DFT results

Calculations on TiNbPd<sub>4</sub> (C2/m, no. 12) with HLE17 yield a calculated bandgap energy of 0.00 eV.
With PBEsol, we obtain for RbAcSe<sub>2</sub> (P6<sub>3</sub>/mmc, no. 194) (constrained to the RbAcTe<sub>2</sub> lattice) a lowest zone-center optical phonon frequency (negative if imaginary) of 12.54 1/cm, a mean electronic dielectric constant ε<sub>∞</sub> of 4.691, a n<sub>∞</sub> (orientational average) of 2.166 and a linear birefringence (e-ray index minus o-ray index) of -0.285.
With SevenNet-0 (machine-learned potential), we obtain for AuSnP (C2) (remark: doubtful: it relaxed to a cell whose proportions differ from the given one's by over 8%) a V/N of 25.5 Å3/atom.
With HSE06, we obtain for Si vacancy in beta-Si3N4 (P63/m) a (3−/4−) thermodynamic transition level above the valence band edge of 3.26 eV and a (3−/4−) thermodynamic transition level below the conduction band edge of 2.51 eV.
With r2SCAN, from the optical spectrum, we obtain for 1T-TaTe<sub>2</sub> (P-3m1, no. 164) a plasma frequency of the conduction electrons of 4.20 eV. In the lab, TaTe2 (C2/m) shows a plasma energy of 2.83 eV (in the basal plane, 300 K, ab-plane reflectance).
With PBEsol, we obtain for Ti5Ir (Cmmm) a lowest zone-center optical phonon frequency (negative if imaginary) of 99.42 1/cm.
Calculations on CuC<sub>4</sub>ONH<sub>7</sub>Cl(110) surface (C2/m, no. 12) (outermost layer O, subsurface H) with r2SCAN+rVV10 yield a surface energy γ of 0.11 J m-2.
Calculations on Pd2SSe (P-4m2) with SevenNet-0 (machine-learned potential) yield a V/N of 21.1 Å3/atom.
Calculations on SrAu<sub>2</sub>SnGe (P4/nmm, no. 129) with r2SCAN yield a ρ × λ (worst axis) of 19.0 ×10⁻¹⁶ Ω m².
With r2SCAN, we obtain for Zr<sub>2</sub>NiRuBi<sub>2</sub> (I-42d, no. 122) a Fröhlich coupling constant α for electrons of 0.271, an electron polaron stabilization energy of 7.8 meV, an effective mass of the electron polaron of 0.70 m_e, a Fröhlich electron-phonon coupling parameter for holes of 0.232, a stabilisation energy of the hole polaron of 6.7 meV and a hole effective mass including the polaron correction of 0.51 m_e.
Calculations on Fm-3m Rb2O(111) on Immm Sr2PdO3(001) with r2SCAN+rVV10 yield a W<sub>sep</sub> of 0.43 J m-2, a shortest interatomic distance across the interface of 2.73 angstrom and an interface dipole Δ of -0.83 eV.
With r2SCAN with HSE06 band edges, we obtain for Ti at the Nb position in Mg<sub>2</sub>NbN<sub>3</sub> (C2/c, no. 15) (remark: further charges may be stable) a (0/1−) thermodynamic transition level below the conduction band edge of 2.25 eV.
With r2SCAN, we obtain for Rh2PtGa2 (P-3m1) a real permittivity ε′ at 633 nm of -2.9 and an imaginary part of the dielectric function at 633 nm of 17.
Calculations on Zr<sub>6</sub>InSb<sub>2</sub> (P-62m, no. 189) with r2SCAN yield an electric field gradient (EFG) V<sub>zz</sub> at indium nuclei of -8.03 ×10²¹ V/m², an EFG asymmetry parameter η at the In site of 0.00, an absolute value of the nuclear quadrupole coupling constant of indium of 150 MHz, a highest-frequency In NQR line of 25.0 MHz, an electric field gradient (EFG) V<sub>zz</sub> at antimony nuclei of 5.38 ×10²¹ V/m² and an EFG asymmetry parameter η at the Sb site of 0.00.
Calculations on Sr2RuN3 (C2/c) with r2SCAN yield a mean Bader charge on strontium atoms of 1.47 e, a mean Bader charge on ruthenium atoms of 1.20 e and a mean Bader charge on nitrogen atoms of -1.38 e.
With r2SCAN+rVV10, we obtain for Cs<sub>2</sub>BiInBr<sub>6</sub> (P2<sub>1</sub>/c, no. 14) a m<sub>e</sub>* of 0.43 m_e.
With r2SCAN, we obtain for Ca8Pt2Sb (C2/m) a L* of 74, a CIELAB a* (+ red, − green) of 4, a color parameter b* of 12 and a chroma (C*<sub>ab</sub>) of 13.
Calculations on NiRhBi<sub>2</sub> (P-3m1, no. 164) with r2SCAN yield a total DOS at the Fermi energy calculated with SOC of 0.60 per eV per atom.
Calculations on NbS (P-6m2, no. 187) (biaxially strained by -2% in the (10-10) plane) with HSE06 yield a V/N of 14.9 Å3/atom. Measurements on unstrained NbS (P-6m2) find a volume of 15.55 Å³/atom (diffraction).
Calculations on SrPd<sub>5</sub>Sn<sub>2</sub> (Immm, no. 71) with r2SCAN yield a ρ × λ (worst axis) of 25.3 ×10⁻¹⁶ Ω m².
With r2SCAN, we obtain for Ba<sub>4</sub>Pt<sub>5</sub>P<sub>5</sub> (Cmcm, no. 63) a mean Bader charge on barium atoms of 1.33 e, a mean Bader charge on platinum atoms of -0.61 e and a mean Bader charge on phosphorus atoms of -0.46 e.
With r2SCAN, we obtain for Ba4N2HBr (R-3m) a bulk elastic modulus of 38 GPa.
With r2SCAN+rVV10, we obtain for K<sub>2</sub>AgSb (Cmcm, no. 63) a distance to the convex hull of 0.0 meV atom⁻¹, a cohesive energy E<sub>c</sub> of 2.43 eV atom⁻¹, a density of 3.83 g/cc and a formation energy with SOC of -0.481 eV atom⁻¹.
Calculations on CaY2MgO (P4/mmm) with r2SCAN yield an absolute value of the nuclear quadrupole coupling constant of oxygen of 0.132 MHz and a highest-frequency O NQR line of 0.040 MHz.